formula, symmetry, case, experimental value, method, remark, result
trigonal CsTlTe, "P3m1, trigonal", -, -, DFT (PBEsol), -, ΔHf -0.63 eV per atom
tetragonal ZnInAlSe4, "I-4, tetragonal", -, -, r2SCAN+rVV10 and r2SCAN, -, averaged LO-phonon energy ELO 28 meV
tetragonal In4BiAs2Sb, "P-4m2, tetragonal", -, -, MACE-MPA-0 (machine-learned potential), -, frequency of the lowest Γ-point optical mode (negative values denote imaginary frequencies) 33.18 cm-1
amorphous Si0.7Al0.3O1.59N0.18 on 4H-SiC, -, -, -, r2SCAN with hybrid band edges, a learned potential made the glass, valence band offset (barrier for holes) 2.444 eV
orthorhombic ZnBe2S3, "Fdd2, orthorhombic", "sulfur vacancy, 16b (0.02, 0.42, 0.62)", -, r2SCAN with HSE06 band edges, -, "zero-phonon transition energy for electron capture by the q = +2 defect 2.25 eV; structural relaxation energy after a defect of charge +2 captures an electron 0.90 eV; avg. phonon energy (e⁻ capture at q = +2) 25 meV; S (Huang–Rhys, lower bound) for e⁻ capture at q = +2 36.0; classical CC-diagram barrier to nonradiative electron trapping by a defect of charge +2 0.51 eV; vertical emission energy for radiative electron capture by the +2 state 1.35 eV"
perovskite sodium trifluoromanganate, -, -, -, optB86b-vdW, -, computed VBM–CBM gap 2.33 eV
tetragonal Pt3Cu, "I4/mmm, tetragonal", constrained to the Co3Cu lattice, -, hybrid DFT (HSE06), -, frequency of the lowest Γ-point optical mode (negative values denote imaginary frequencies) 69.81 cm-1
corundum-type indium sulphide, -, "yttrium substitutional on indium, substituted fraction x = 1/12", "undoped In2S3 (I41/amd): band gap 2.12 eV (powder, optical characterisation)", r2SCAN+D3(BJ)-ATM, -, computed largest Eg near the Fermi energy 1.266 eV; computed E_LUMO − E_HOMO 1.266 eV
"amorphous aluminum-hafnium-oxygen (25 at.% Al, 12.5 at.% Hf and 62.5 at.% O)", -, "boron in an interstitial position, mean across sites", -, DFT (r2SCAN), the same calculation in HSE06 failed its lab check; a learned potential made the glass, triple donor level (3+/2+) above Ev 3.46 eV; double donor level (2+/1+) above Ev 2.58 eV; transition level (3+/1+) above Ev 3.02 eV
orthorhombic SrCu3O4, "Cmmm, orthorhombic", -, -, r2SCAN+U, -, ΔHf -1.38 eV per atom
a-HfNbOx (Hf:Nb = 80:20), -, -, -, DFT (r2SCAN), a learned potential made the glass, static dielectric constant 20.3
rhombohedral InTlF6, "R-3, rhombohedral", constrained to the BiTlF6 lattice, -, DFT (r2SCAN), -, computed minimum direct energy gap 3.110 eV